Computed values

## Cs2SnGeBr6 [P21/m]
r2SCAN+rVV10 results
pressure coefficient of the mean refractive index: 102.02 10⁻³ per GPa
maximum M<sub>2</sub> (longitudinal acoustic mode): 483.5 10⁻¹⁵ s³/kg
maximum Brillouin figure of merit n⁷p²/(ρv): 1355.8 10⁻⁹ m² s/kg

## BiCl<sub>3</sub> [Immm]
HSE06 results
calculated band gap: 2.91 eV

## Pd2Cd3 [P-3m1]
PBEsol results
K<sub>0</sub>: 102 GPa

## LiBO<sub>2</sub> [Cmc2<sub>1</sub>]
HSE06 results
magnetic moment: 0.00 μB/atom

## zinc-blende InP [F-43m]
PBEsol results
average volume per atom: 25.4 Å^3/atom
measured: volume 25.03 Å³/atom (diffraction)

## Sb4Te3 [R-3m]
r2SCAN+rVV10 results
localized surface plasmon resonance quality factor −ε<sub>1</sub>/ε<sub>2</sub> at 633 nm: 0.23
reflectance at 633 nm: 72 %

## Ac<sub>2</sub>HfSe<sub>4</sub>S [Pbam]
r2SCAN+rVV10 results
calculated band gap: 0.43 eV

## KZnAs [P6<sub>3</sub>/mmc]
PET-OMat-S (machine-learned potential) results
mean phonon thermal conductivity κ<sub>ph</sub> at a temperature of 300 K: 3.394 W/m-K
in-plane (⊥ c) lattice thermal conductivity at 300 K: 4.429 W/m-K
lattice thermal conductivity in the c direction at 300 K: 1.323 W/m-K
mean phonon thermal conductivity κ<sub>ph</sub> at 300 K, excluding phonon-isotope scattering: 3.453 W/m-K

## cubic double perovskite Sr<sub>2</sub>MnTeO<sub>6</sub>
r2SCAN results
maximum local magnetic moment: 4.02 μ_B
μ_0M_s: 0.00 T
energetic preference for ferromagnetism over the lowest-lying alternative ordering: -75 meV per magnetic atom

## ordered Sc<sub>0.5</sub>Al<sub>0.5</sub>N [P3m1], +2.4% biaxial strain in (0001), no Poisson relaxation
PBEsol results
remark: without LO-TO splitting
maximum zone-center phonon frequency (no LO-TO splitting): 626 cm⁻¹

## NaSnBr3 [R3c]
r2SCAN+rVV10 results
calculated lowest direct bandgap: 2.71 eV

## LaBiFe<sub>2</sub>O<sub>6</sub> [R-3]
r2SCAN+rVV10 results
maximum local magnetic moment: 3.79 μ_B
μ_0M_s: 0.00 T
energetic preference for ferromagnetism over the lowest-lying alternative ordering: -314 meV per magnetic atom

## Sr<sub>3</sub>Ca [Pm-3m]
PBEsol with the coupling to phonons results
electronic heat capacity coefficient γ<sub>el</sub>: 18.51 mJ/(mol K²)

## GaP, at the lattice parameters of AlP
GLLB-SC results
calculated minimum direct band gap: 2.893 eV
measured: unstrained GaP (F-43m): smallest direct gap 2.78 eV (298 K, at zone centre)

## Li<sub>4</sub>Mo<sub>5</sub>O<sub>10</sub> [C2/m]
r2SCAN+U results
maximum local magnetic moment: 1.69 μ_B
μ_0M_s: 0.11 T
energetic preference for ferromagnetism over the lowest-lying alternative ordering: -154 meV per magnetic atom

## hexagonal WC [P-6m2], +2.25% biaxial strain in the (10-10) plane, other dimensions held
r2SCAN results
remark: without LO-TO splitting
maximum zone-center phonon frequency (no LO-TO splitting): 582 cm⁻¹